Computed values

Rb2HfF4Cl2 (C2/m) | SevenNet-0 (machine-learned potential) | lowest optical phonon at the zone centre (negative if imaginary): 38.68 cm⁻¹
C<sub>8</sub>H<sub>8</sub>NO<sub>9</sub>Pr (No. 2) | r²SCAN+rVV10 | bulk modulus: 32 GPa
Tl6CdF8 (R-3) | r2SCAN meta-GGA | field gradient Vzz (Tl): -12.0 ×10²¹ V/m² | field gradient's asymmetry (Tl): 0.47 | field gradient Vzz (Cd): 1.29 ×10²¹ V/m² | field gradient's asymmetry (Cd): 0.00
CoRh2Pd (I-4m2) | PBEsol+DMFT | largest lasting moment of a d shell in the paramagnet: 1.533 μB | largest instantaneous moment of a d shell: 1.906 μB | mass enhancement of the quasiparticles: 2.830
CaMgIn<sub>6</sub> (No. 187) | r2SCAN meta-GGA | reflectance (450 nm): 85 % | reflectance (550 nm): 85 % | reflectance (633 nm): 86 % | reflectance (650 nm): 87 %
wolframite-type MgWO4 (P2/c), +1% biaxial strain in the (001) plane, other dimensions held | G0W0+BSE | binding energy of the lowest direct exciton: 1.111 eV | energy of the lowest bright exciton: 4.474 eV | refractive index at 589 nm with excitons: 2.128; vs lab value: unstrained MgWO4 (P2/c): refractive index 2.2027 (at 633 nm, greatest principal value, prism coupler)
AgIn (No. 59) | r2SCAN meta-GGA | nearest neighbours (Ag–In): 2.93 Å
Ga<sub>2</sub>TeS (No. 186) | rSCAN | calculated band gap: 1.08 eV
α-Li2IrO3 (C2/m) | r²SCAN+rVV10 | density: 7.97 g/cm³ | energy above competing phases: -5 meV/atom | cohesive energy: 4.82 eV/atom
Al<sub>6</sub>PAs<sub>2</sub>Sb<sub>3</sub> (No. 156) | revTPSS | mean electron effective mass: 0.22 m_e
Nb<sub>9</sub>Te<sub>8</sub> (No. 1) | r2SCAN meta-GGA | nearest neighbours (Nb–Nb): 2.66 Å | nearest neighbours (Nb–Te): 2.76 Å
C<sub>15</sub>H<sub>11</sub>CrNO<sub>3</sub> (No. 2) | r²SCAN+rVV10 | field gradient Vzz (N): -8.13 ×10²¹ V/m² | field gradient's asymmetry (N): 0.30 | quadrupole coupling size (N): 4.02 MHz | highest NQR line (N): 3.31 MHz | field gradient Vzz (Cr): 3.88 ×10²¹ V/m² | field gradient's asymmetry (Cr): 0.03